crystal; space group; system; method; remark; result; lab value
intermetallic Y6Mg5Ga; No. 65; -; DFT-r2SCAN; -; "free-carrier plasma energy without interband screening 2.79 eV; smallest principal Drude plasma energy ħω_p 2.60 eV; first (lowest) plasmon energy 11.89 eV; plasmonic figure of merit −ε′/ε″ at 633 nm 0.11; total solar absorptance of an opaque surface 45 %; visible transmittance T_vis at a film thickness of 10 nm 27 %"; -
CaPdP2O7; No. 74; -; DFT-r2SCAN; -; m*h,a 0.32 m0; -
a-Ge50Te12Se38; -; -; r2SCAN+rVV10; a learned potential made the glass; mass density 4.96 g/cm^3; -
intermetallic CrRuIrAl; No. 216; -; DFT-r2SCAN; -; maximum spin moment within an atomic sphere 2.30 Bohr magnetons; -
Ti8CN4; No. 115; -; DFT-r2SCAN; -; "shear elastic modulus 111 GPa; elastic modulus 285 GPa"; -
intermetallic La3Pt4Zn2Cd2; No. 44; -; vdW-DF-cx; doubtful: it includes the strain energy of another functional's geometry; La3Pt4Zn4–La3Pt4Cd4 mixing energy (Immm endmembers as reference) 14.20 meV per atom; -
gallium aluminum telluride (GaAlTe2); No. 187; mobile electrons; r2SCAN+SOC; The undoped crystal's own electrons and holes change the coefficient by 10 μV/K or more up to 10¹⁸ per cm³ at 900 K, and the second set's often at heavier doping and lower temperature too. Those values hang on the gap, and on giving electrons and holes the same relaxation time. r2SCAN usually makes a gap too narrow. HSE06 gives these bands a gap of 1.10 eV; "Seebeck coefficient at 600 K and a carrier concentration of 1e+18 cm⁻³ -578 μV/K; Seebeck coefficient at 600 K and a carrier concentration of 1e+19 cm⁻³ -382 μV/K; Seebeck coefficient at 600 K and a carrier concentration of 1e+20 cm⁻³ -188 μV/K; Seebeck coefficient at 600 K and a carrier concentration of 1e+21 cm⁻³ -60 μV/K"; -
Th3IrTe2; C2/m; -; DFT-r2SCAN; -; enthalpy of formation -1.32 eV per atom; -
Mg2Zn4S3Te3; No. 156; -; PET-OMAD-S (machine-learned potential); -; enthalpy of formation -0.71 eV per atom; -
CaWON2; P1; -; r2SCAN+SOC; The undoped crystal's own electrons and holes change the coefficient by 10 μV/K or more up to 10¹⁸ per cm³ at 900 K, and the second set's often at heavier doping and lower temperature too. Those values hang on the gap, and on giving electrons and holes the same relaxation time. r2SCAN usually makes a gap too narrow. HSE06 gives these bands a gap of 1.62 eV; "undoped electrical conductivity over relaxation time along the best-conducting direction at 600 K 0.00054 ×10¹⁸ per Ω m s; undoped electrical conductivity over relaxation time along the best-conducting direction at 900 K 0.029 ×10¹⁸ per Ω m s; intrinsic conductivity per relaxation time σ/τ at 600 K along the second most conductive axis 0.00031 ×10¹⁸ per Ω m s; intrinsic conductivity per relaxation time σ/τ at 900 K along the second most conductive axis 0.015 ×10¹⁸ per Ω m s; smallest eigenvalue of the σ/τ tensor at zero doping and 600 K 0.00021 ×10¹⁸ per Ω m s; smallest eigenvalue of the σ/τ tensor at zero doping and 900 K 0.011 ×10¹⁸ per Ω m s"; -
Ti4CN3; No. 65; -; DFT-PBEsol; -; ρ(300 K) 14.3 micro-ohm cm; -
β-gallium(II) sulfide; -; -; QSGW with the vertex; -; "quasiparticle band gap from QSGW including vertex corrections 2.96 eV; vertex-corrected QSGW direct band gap 3.19 eV"; band gap = 2.58 eV (2H beta layered hexagonal, 300 K, optical absorption), smallest direct gap = 3.05 eV
wurtzite-derived Mg2SbN3; No. 36; Li at the Mg position; r2SCAN with HSE06 band edges; further charges may be stable; "ε(+/0) − Ev 0.84 eV; Ec − ε(+/0) 1.86 eV; ε(0/−) − Ev 1.02 eV; Ec − ε(0/−) 1.68 eV"; -
intermetallic Mg5PtZn4; No. 123; -; DFT-r2SCAN; -; "hyperbolic bandwidth 0.00 eV; mean imaginary part of the interband dielectric function from 800 to 2500 nm 76"; -
zirconium niobium carbide (ZrNb2C2); No. 166; -; DFT-r2SCAN; -; "ρ 7.29 g/cm^3; formation energy ΔEcp relative to the most competing phases 3 meV per atom; cohesive energy Ec 7.51 eV per atom; N(EF) 0.23 per eV per atom"; -
HfGe2F8; No. 12; -; r2SCAN+rVV10 shifted to the HSE06 gap; -; "zero-frequency electronic refractive index 1.64; electronic part of the relative permittivity (εel) 2.69; real refractive index (589 nm) 1.66; Δn(λ → ∞) 0.046; 589 nm birefringence 0.053; Abbe number Vd 41"; -
C4H14F6N8S2Si; No. 2; -; r2SCAN+rVV10; -; atomic volume 9.5 Å3/atom; volume = 9.86 Å³/atom (100 K, diffraction)
intermetallic NbAu(1 0 0) slab; No. 67; t_film = 7.2 Å; rVV10; -; density of states within about 0.2 eV of the Fermi energy 0.650 states/eV per atom; -
rubidium potassium vanadium iodide (Rb2KVI6); No. 148; -; r2SCAN+SOC; -; "orbital magnetic moment of vanadium with spins along c 0.050 Bohr magnetons; orbital magnetic moment of vanadium with spins along the a axis -0.025 Bohr magnetons"; -
YTiPt6; P4/mmm; -; DFT-r2SCAN; -; compression modulus 216 GPa; -
MgZnS2; Cm; -; DFT-r2SCAN; -; calculated direct band gap 3.30 eV; -
Pt3Pb2Se2; Cmcm; -; DFT-r2SCAN; -; "Se 4p PDOS per atom integrated over occupied states 4.3; normalized first moment of the occupied Se 4p projected density of states about EF -3.98 eV"; -
ThNF; R-3m; at 300 K; DFT-r2SCAN; -; "lattice thermal conductivity 8.4 W/(m·K); isotopically pure lattice thermal conductivity 8.5 W/(m·K); κL at 100 nm grain size 5.3 W/(m·K); phonon thermal diffusivity Dph 3.8 mm²/s; volumetric heat capacity at constant volume 2.21 MJ/(m³ K); heat-capacity-weighted anharmonic linewidth (% of frequency) 1.6"; -
intermetallic SrPt3Al2; No. 191; -; PBEsol+SOC; -; "ωp 5.0 eV; vF,rms 0.82 ×10⁶ m/s; DOS at EF summed over both spin channels 0.25 per eV per atom; dimensionless electron–phonon coupling (EPC) strength λ 0.26; electron–phonon transport coupling constant λtr 0.31; phonon energy at 50% of the integrated transport EPC strength λtr 9.9 meV"; -
zirconium tin telluride (ZrSnTe4); No. 36; -; r2SCAN+rVV10; -; "ρ 6.20 g/cm^3; formation energy ΔEcp relative to the most competing phases 7 meV per atom; cohesive energy Ec 3.85 eV per atom"; -
Sc4GeTe2S; P2/m; -; DFT-r2SCAN; -; "free-carrier plasma energy without interband screening 3.24 eV; smallest principal Drude plasma energy ħω_p 2.10 eV; first (lowest) plasmon energy 17.25 eV; total solar absorptance of an opaque surface 59 %; visible transmittance T_vis at a film thickness of 10 nm 41 %; hyperbolic bandwidth 0.34 eV"; -
intermetallic Fe3Co5; No. 166; -; DFT-r2SCAN; -; Fermi-level density of states 0.74 per eV per atom; -
Cs5AsS4Br2; No. 38; -; r2SCAN+rVV10; -; "centre of gravity of the occupied S 3p states with respect to the top of the valence band -1.18 eV; Br 4p PDOS per atom integrated over occupied states 5.8; centre of gravity of the occupied Br 4p states with respect to the top of the valence band -1.66 eV"; -
La4BiAsS2; No. 10; -; r2SCAN+rVV10; -; "shear elastic modulus 40.3 GPa; elastic modulus 102 GPa; Poisson's coefficient ν 0.26; ρ 6.48 g/cm^3; bulk modulus −V(∂P/∂V) 71.8 GPa; elastic anisotropy (universal index) 1.5"; -
magnesium zirconium nitride (Mg3Zr4N7); No. 12; -; r2SCAN+rVV10, for the best-conducting or the mean polarisation; -; lowest plasmon energy ħω_p (highest-conductivity or averaged polarization) 1.35 eV; -
AgV2S4; C2/m; -; r2SCAN+SOC; -; "magnetocrystalline anisotropy constant 0.081 MJ/m³; MCA energy 0.032 meV per magnetic atom; anisotropy field 0.74 T; dimensionless magnetic hardness (κ) 1.16; BH_max limit 15 kJ/m³; net spin magnetization 0.27 T"; -
intermetallic BaSrZnGa; No. 216; -; DFT-r2SCAN; -; atomic volume 31.6 Å3/atom; -